Computed values

| compound | space group | system | expt. | functional | remark | result |
|---|---|---|---|---|---|---|
| Al4SiC4 | P63mc | at 600 K | - | r²SCAN | - | phonon thermal conductivity (κph) 12 W/m-K; kL (no isotope scattering) 12 W/m-K; phonon thermal conductivity for a grain size of 100 nm 9.5 W/m-K; lattice thermal diffusivity (D_lat) 3.8 mm²/s; constant-volume heat capacity 3.24 MJ/(m³ K); heat-capacity-weighted relative anharmonic linewidth (% of phonon frequency) 2.0 |
| T′-phase praseodymium cuprate | - | - | - | r2SCAN+U | - | Bader partial charge averaged over Pr sites 2.18 e; Bader partial charge averaged over Cu sites 1.03 e; Bader partial charge averaged over O sites -1.35 e |
| Mg2ZnP2 | P3m1 | Zn on P's site, site 1a at 0 0 0.61 | - | r2SCAN with HSE06 band edges | further charges may be stable | charge-state transition level (-1/-2) referenced to the VBM 1.33 eV; charge-state transition level (-1/-2) under the CBM 0.32 eV; charge-state transition level (-2/-3) referenced to the VBM 1.62 eV; charge-state transition level (-2/-3) under the CBM 0.03 eV |
| SnHfO3 | #148 | - | - | r2SCAN+rVV10 | - | Vzz(O) 5.01 ×10²¹ V/m²; ηQ(O) 0.27; O quadrupolar coupling magnitude 3.10 MHz; highest NQR transition frequency for O 0.917 MHz |
| Al2MnTa | #123 | on the lattice of VMnAl2 | - | HSE | doubtful | elastic stiffness constant C44 135.8 GPa; Poisson's ratio νH in the Hill approximation 0.263; polycrystalline P-wave velocity 5.937 km/s; transverse elastic wave velocity in the polycrystal 3.367 km/s; ΘD (elastic) 457.5 K |
| RhAsS (0 1 0) surface | #29 | 17.3 Å film | - | revTPSS | - | surface EA 4.59 eV |
| TlLa3 | #221 | - | - | r²SCAN | - | La-projected spin moment magnitude from a calculation with spin-orbit coupling 0.22 μB; total ms (with SOC) 0.99 μB per formula unit |
| wadeite-type HfRb2Si3O9 | - | - | - | r²SCAN | - | hole effective mass in the ab plane 7.9 m0; hole eff. mass (c direction) 3.8 m0 |
| Bi2ErO4Cl | #123 | bismuth vacancy | - | HSE | 4f levels left out | charge-state transition level (+3/+2) referenced to the VBM 0.19 eV; charge-state transition level (+3/+2) under the CBM 2.26 eV; charge-state transition level (+2/+1) referenced to the VBM 0.88 eV; charge-state transition level (+2/+1) under the CBM 1.57 eV; charge-state transition level (+1/0) referenced to the VBM 1.18 eV; charge-state transition level (+1/0) under the CBM 1.27 eV |
| Li3Ni2CoO6 | C2/m | - | - | r2SCAN+U | - | Bader partial charge averaged over Li sites 0.90 e; Bader partial charge averaged over Ni sites 1.43 e; Bader partial charge averaged over Co sites 1.49 e; Bader partial charge averaged over O sites -1.18 e |
| VPdAl2 | P4/mmm | - | - | r²SCAN | - | calculated density 6.190 g/cc; avg. NN distance rNN 2.669 Å; lattice parameter a 4.016 Å; length of lattice vector c 3.515 Å; ⟨d⟩ from the Pd site to its 12 NNs 2.726 Å |
| InP/HgCdS (Hg content 6.25%) heterojunction (substrate: InP(110)) | - | - | - | HSE06 + SOC | this method failed a lab check: barrier for electrons | conduction band offset Ec(Hg0.0625Cd0.9375S) − Ec(InP) -0.260 eV |
| Hf2SSe3 | #12 | - | Hf2SSe3 (alloy, P-3m1): band gap 1.35 eV (300 K, optical absorption edge) | M06-SX | - | calculated Eg (direct) 1.494 eV |
| V0.75Rh0.25O2 | #51 | statistically disordered mixed crystal | - | r2SCAN+U | The cell didn't keep the structure that is given, since the atoms of one kind of site moved 0.17 Å together, so its values are those of a distorted form | mixing energy 2.7 meV atom⁻¹; regular-solution interaction parameter 0.043 eV per shared site; net magnetic spin moment μ_spin 0.25 μB per atom; calculated density 5.30 g/cc; volume expansion relative to Vegard's rule 0.2 % |
| Ga2Pt2MgLa | #164 | - | - | r²SCAN | - | 4s orbital population per Ga atom (occupied states) 1.3; band center ε_4s − EF of occupied Ga states -6.83 eV; 4p orbital population per Ga atom (occupied states) 2.4; band center ε_4p − EF of occupied Ga states -3.16 eV |
| Mn3CoN4 | #121 | - | - | r²SCAN | metallic, and in good metals electrons carry most of the heat | bulk-to-shear modulus ratio 3.71; longitudinal sound velocity 6.40 km/s; S-wave velocity VS 2.85 km/s; vm 3.21 km/s; Debye temperature 432 K; minimal lattice thermal conductivity (k_min) 1.4 W/m-K |
| MnMgAg2Cl6 | #146 | - | - | r2SCAN+U | - | mn* parallel to the (001) plane 0.35 m0; electron m* (∥ c) 0.39 m0 |
| ZnRh4Y5 | #123 | - | - | r²SCAN | - | ρ × λ (worst axis) 30.7 ×10⁻¹⁶ Ω m² |
| AlZnMgCa | #216 | at 1.5 GPa | - | PET-OMAD-S (machine-learned potential) | - | lowest optical phonon frequency at Γ (imaginary shown as negative) 118.0 cm^-1 |
| UTl2F8 | #139 | - | - | r²SCAN | - | energy separation between the two highest valence bands 0.26 eV |
| RaO | P63/mmc | - | - | PET-MAD-S 1.6+D3(BJ) (machine-learned potential) | - | mean atomic volume 22.3 Å³/atom |
| RuY6Cl10 | #2 | - | - | r2SCAN+rVV10 | - | average Bader volume of Y 15.9 Å3; average Bader volume of Ru 34.5 Å3; average Bader volume of Cl 32.6 Å3 |
| B1 NdSb (100) contact to cubic CaO (100) | - | - | - | r2SCAN+rVV10 with HSE06 band edges | this method failed a lab check: a barrier's change between two metals on one substrate; 4f levels left out | Ec − EF at the interface 2.43 eV; EF − Ev at the interface 2.88 eV |
| CeCaAs2 | #166 | - | - | r2SCAN+rVV10 | - | E_hull 0.0 meV atom⁻¹; cohesive energy of the solid 4.68 eV/atom; calculated density 5.22 g/cc |
| Ga(SO4)(OH) | C2/c | - | - | r²SCAN | - | H quadrupolar coupling magnitude 0.279 MHz; highest NQR transition frequency for H 0.219 MHz; Vzz(S) 1.05 ×10²¹ V/m²; ηQ(S) 0.96; S quadrupolar coupling magnitude 1.77 MHz; highest NQR transition frequency for S 1.01 MHz |
| C14H14O3S | #2 | - | - | r2SCAN+rVV10 | - | hole band mass in a direction inclined at 4° to [100] 7.7 m0 |
| Cu10MgY (11-20) surface | #160 | - | - | r²SCAN | - | work function Φ 3.91 eV |
| 3R-ScAgO2 | - | neutral silver vacancy, Ag-rich | - | r²SCAN | - | ΔEf 1.77 eV |
| beta-ruthenium tetraphosphide | - | - | - | GGA-PBE | - | ΔEf -0.48 eV/atom |
| Ag2CaF5 | #60 | - | - | r²SCAN | - | distance between the nearest silver and fluorine atoms 2.20 Å; distance between the nearest calcium and fluorine atoms 2.23 Å |
| Ba2Ca(BO3)2 | C2/m | electrons | - | r2SCAN + SOC | - | S (300 K, doping 1e+18 cm⁻³) -475 μV/K; S (300 K, doping 1e+19 cm⁻³) -280 μV/K; S (300 K, doping 1e+20 cm⁻³) -111 μV/K; S (300 K, doping 1e+21 cm⁻³) -28 μV/K |
| face-centered cubic Al (111) deposited on hexagonal Ru (0001) | - | - | - | r2SCAN+rVV10 | - | work of separation W_sep 4.42 J m-2; smallest cross-interface atomic separation 2.42 Å; ΔΦ (Al relative to Ru) -1.03 eV |